r²SCAN+rVV10 shifted to the HSE06 gap predicts that C10H12N2O in P-1 has a refractive index at 589 nm (at 36° from b) of 1.52, a refractive index at 589 nm (at 37° from c) of 1.81 and a refractive index at 589 nm (at 60° from b) of 2.30.
r²SCAN+rVV10 shifted to the HSE06 gap gives LuBr2Cl in C2 a refractive index at 589 nm (along c) of 1.86, a refractive index at 589 nm (perpendicular to the bc plane) of 1.89 and a refractive index at 589 nm (along b) of 1.90.
Experimentally, FeS2 (pyrite type, Pa-3) has a refractive index of 2.5 (at 496 nm). r²SCAN shifted to the HSE06 gap gives orthorhombic iron disulfide a refractive index at 589 nm (along a) of 3.94, a refractive index at 589 nm (along b) of 3.79 and a refractive index at 589 nm (along c) of 3.58.
r²SCAN+rVV10 shifted to the HSE06 gap predicts that LiTl3Cl6 in P21/c has a refractive index at 589 nm (along b) of 2.12, a refractive index at 589 nm (at 24° from a) of 2.12 and a refractive index at 589 nm (at 10° from c) of 2.13.
r²SCAN shifted to the HSE06 gap predicts that Cs3KAu2O in Immm has a refractive index at 589 nm (along a) of 2.02, a refractive index at 589 nm (along b) of 2.04 and a refractive index at 589 nm (along c) of 2.48.
r²SCAN+rVV10 shifted to the HSE06 gap predicts that WAs2O8 in C2/m has a refractive index at 589 nm (at 4° from c) of 1.90, a refractive index at 589 nm (along b) of 1.96 and a refractive index at 589 nm (nearly perpendicular to the bc plane) of 2.04.
r²SCAN+rVV10 shifted to the HSE06 gap gives Ba2ScCl7 in P21 a refractive index at 589 nm (at 33° from a) of 1.81, a refractive index at 589 nm (at 38° from c) of 1.83 and a refractive index at 589 nm (along b) of 1.83.
Measurements on KPO3 (phase not stated) find a refractive index of 1.465 (at 589 nm, in the basal plane). r²SCAN shifted to the HSE06 gap gives Kurrol's salt potassium metaphosphate a refractive index at 589 nm (along b) of 1.50, a refractive index at 589 nm (at 39° from a) of 1.51 and a refractive index at 589 nm (at 50° from c) of 1.53.
r²SCAN+rVV10 shifted to the HSE06 gap gives TlIn2NpCl6 in C2/m a refractive index at 589 nm (along b) of 1.94, a refractive index at 589 nm (at 17° from c) of 1.96 and a refractive index at 589 nm (at 13° from a) of 1.99.
r²SCAN shifted to the HSE06 gap predicts that SrRhTeO6 in P-31c has a refractive index at 589 nm (across c) of 2.61 and a refractive index at 589 nm (along c) of 1.91.
r²SCAN shifted to the HSE06 gap gives RbZn2In2F7 in R32 a refractive index at 589 nm (across c) of 2.00 and a refractive index at 589 nm (along c) of 1.69.
r²SCAN+rVV10 shifted to the HSE06 gap predicts that Cs2AuHI6 in I4/mmm has a refractive index at 589 nm (across c) of 3.30 and a refractive index at 589 nm (along c) of 2.32.
r²SCAN shifted to the HSE06 gap predicts that Cs2Rb3IO6 in C2/m has a refractive index at 589 nm (nearly perpendicular to the bc plane) of 1.75, a refractive index at 589 nm (along b) of 1.77 and a refractive index at 589 nm (at 6° from c) of 1.78.
r²SCAN shifted to the HSE06 gap gives Na2BaNiH8 in P-3m1 a refractive index at 589 nm (across c) of 1.94 and a refractive index at 589 nm (along c) of 1.96.
r²SCAN+rVV10 shifted to the HSE06 gap gives CaSeO4·2H2O in C2/c a refractive index at 589 nm (at 40° from c) of 1.62, a refractive index at 589 nm (along b) of 1.62 and a refractive index at 589 nm (at 13° from a) of 1.64.
r²SCAN shifted to the HSE06 gap predicts that Zr2Ni2AlBi in I-42d has a refractive index at 589 nm (across c) of 4.65 and a refractive index at 589 nm (along c) of 4.89.
r²SCAN shifted to the HSE06 gap+SOC predicts that Pb2MgCl6 in P42/mnm has a refractive index at 589 nm (across c) of 2.02 and a refractive index at 589 nm (along c) of 2.07.
r²SCAN shifted to the HSE06 gap gives BaRh2(P2O7)2 in P-1 a refractive index at 589 nm (at 18° from c) of 1.79, a refractive index at 589 nm (at 59° from a) of 1.83 and a refractive index at 589 nm (at 33° from b) of 1.87.
r²SCAN+rVV10 shifted to the HSE06 gap predicts that Li(NH3)B3H8 in Cc has a refractive index at 589 nm (at 5° from c) of 1.57, a refractive index at 589 nm (along b) of 1.58 and a refractive index at 589 nm (nearly perpendicular to the bc plane) of 1.61.
r²SCAN+rVV10 shifted to the HSE06 gap gives ZnIn2Se4 in R3m a refractive index at 589 nm (across c) of 3.13 and a refractive index at 589 nm (along c) of 3.70.
r²SCAN shifted to the HSE06 gap gives Ag2B2Se3S in C2 a refractive index at 589 nm (along a) of 2.82, a refractive index at 589 nm (along b) of 3.00 and a refractive index at 589 nm (perpendicular to the ab plane) of 3.03.
r²SCAN+rVV10 shifted to the HSE06 gap gives Ba2InAsTe5 in Cmc21 a refractive index at 589 nm (along a) of 5.20, a refractive index at 589 nm (along b) of 3.34 and a refractive index at 589 nm (along c) of 4.71.
r²SCAN shifted to the HSE06 gap predicts that Y2Ag2NpS6 in C2/m has a refractive index at 589 nm (at 33° from c) of 2.58, a refractive index at 589 nm (along b) of 2.64 and a refractive index at 589 nm (at 22° from a) of 2.70.
r²SCAN+U shifted to the HSE06 gap gives RaU(PO4)2 in C2/c a refractive index at 589 nm (along a) of 1.78, a refractive index at 589 nm (perpendicular to the ab plane) of 1.80 and a refractive index at 589 nm (along b) of 1.81.
r²SCAN+rVV10 shifted to the HSE06 gap predicts that C4H14CdCl4N2 in P21/c has a refractive index at 589 nm (at 6° from c) of 1.72, a refractive index at 589 nm (nearly perpendicular to the bc plane) of 1.73 and a refractive index at 589 nm (along b) of 1.75.
r²SCAN shifted to the HSE06 gap+SOC gives NaMgBi in P4/nmm a refractive index at 589 nm (across c) of 3.80 and a refractive index at 589 nm (along c) of 3.69.
In the lab, WS2 (P63/mmc) shows a refractive index of 3.75 (at 1550 nm, in the basal plane, spectroscopic ellipsometry). In the lab, WS2 (layered, uniaxial, P63/mmc) shows a refractive index of 2.44 (at 1550 nm, along c, spectroscopic ellipsometry). r²SCAN+rVV10 shifted to the HSE06 gap predicts that tungsten disulfide in P-6m2 has a refractive index at 589 nm (across c) of 4.15 and a refractive index at 589 nm (along c) of 2.90.
r²SCAN shifted to the HSE06 gap gives Cs2PbF6 in P-3m1 a refractive index at 589 nm (across c) of 1.57 and a refractive index at 589 nm (along c) of 1.55.
r²SCAN+U shifted to the HSE06 gap gives KFe3(CO3)4 in C2 a refractive index at 589 nm (at 43° from a) of 1.78, a refractive index at 589 nm (at 23° from c) of 1.85 and a refractive index at 589 nm (along b) of 1.97.
r²SCAN+rVV10 shifted to the HSE06 gap gives SrLaBr5 in P21/m a refractive index at 589 nm (at 37° from a) of 1.91, a refractive index at 589 nm (along b) of 1.91 and a refractive index at 589 nm (at 35° from c) of 1.93.
r²SCAN+rVV10 shifted to the HSE06 gap predicts that CsNaAgCl3 in P21/m has a refractive index at 589 nm (at 49° from c) of 1.71, a refractive index at 589 nm (at 28° from a) of 1.73 and a refractive index at 589 nm (along b) of 1.73.
r²SCAN shifted to the HSE06 gap gives Rb4PbO3 in Pbca a refractive index at 589 nm (along a) of 2.00, a refractive index at 589 nm (along b) of 2.00 and a refractive index at 589 nm (along c) of 1.97.